At the r²SCAN + spin-orbit coupling level, tetragonal Fr2CaBr4 (I4/mmm, #139) shows a SOC-induced valence-band spin splitting of 0.00 meV, an α (VB spin splitting) of 0.00 eV Å, a conduction-band spin splitting of 0.00 meV and a linear spin-splitting coefficient of the conduction band of 0.00 eV Å.
According to r²SCAN-L, tetragonal Sc2RhPd (P4/mmm, #123) has an atomic volume of 17.4 Å³/atom.
At the r2SCAN meta-GGA level, trigonal KZr2Ir3Pd2Al2SbAs (P3m1, #156) shows an E_form of -0.89 eV atom⁻¹.
According to r²SCAN+rVV10, orthorhombic YSe2S (Cmcm, #63) has a N_4d(EF) of Y in states/(eV·Y atom) of 0.015, a N_4p(EF) of Se in states/(eV·Se atom) of 0.24 and a N_3p(EF) of S in states/(eV·S atom) of 0.019.
According to r2SCAN meta-GGA, Mg(HSeO3)2 (P21/c) (at 300 K) has a frequency ω at which the normalized cumulative κL of 100 nm grains reaches 50% of 62 cm^-1 and a frequency ω at which the normalized cumulative κL of 100 nm grains reaches 90% of 233 cm^-1.
According to r²SCAN+rVV10, orthorhombic RbPbBr3 (Cmcm, #63) has a shortest Pb–Br distance of 2.98 Å and a shortest Rb–Br distance of 3.40 Å.
At the r²SCAN+rVV10 level, a film of hexagonal TaB2(10-11) on orthorhombic As2SO6(001) (remark: this method failed a lab check: work of separation) shows a work per unit area to separate the interface into two free surfaces of 0.604 J m-2.
At the r2SCAN meta-GGA level, cubic In3CrO6 (Ia-3, #206) shows a highest magnetic moment on any atom of 2.49 Bohr magnetons, a saturation magnetization of 0.00 T and an E(lowest non-FM order) − E(FM) of -3 meV per magnetic atom.
At the r2SCAN meta-GGA level, Sb3AsS6 (Cmc21) shows a powder d_eff of 35.5 pm/V, a max. d_SHG (all polarizations parallel) of 44.5 pm/V and a Miller's delta of 0.091 pm/V.
At the r2SCAN meta-GGA level, Pd3Au2In2 (R-3m) shows a reflectivity for light of wavelength 450 nm of 42 %, a reflectivity for light of wavelength 550 nm of 55 %, a reflectivity for light of wavelength 633 nm of 63 % and a reflectivity for light of wavelength 650 nm of 65 %.
At the r2SCAN meta-GGA level, orthorhombic PrPtAl (Pnma, #62) shows a B0 of 106 GPa.
At the r2SCAN meta-GGA level, Ti4Ni3Pt2 (C2/m) shows a mean Ti Bader volume of 9.9 Å3, a mean Ni Bader volume of 14.1 Å3 and a mean Pt Bader volume of 21.6 Å3.
According to r2SCAN meta-GGA, MgZn2F6 (P-31m) (at 300 K) has a third- to second-order force ratio F3/F2 in percent at classical thermal displacements of 20, a four-phonon share of heat-carrying phonon scattering in per cent of 7 and a percent of lattice heat conduction due to interband phonon tunneling of 8.
At the DFT-LDA level, a (101)-oriented tetragonal Ti2Ni surface (I4/mmm, #139) (14.2-Å-thick slab) shows a density of electronic states g(E) within roughly 0.2 eV on either side of the Fermi level of 1.015 states/eV per atom.
At the r2SCAN meta-GGA level, Y2RuAuC (P4/mmm) shows a ρλ along the worst axis of 18.9 ×10⁻¹⁶ Ω m².
At the HSE12s level, β-Sn (I41/amd) (-2.4% uniaxial strain along [100]) shows an atomic volume of 27.0 Å³/atom. In experiments on unstrained Sn (I41/amd), the volume is 27.06 Å³/atom (298 K, diffraction).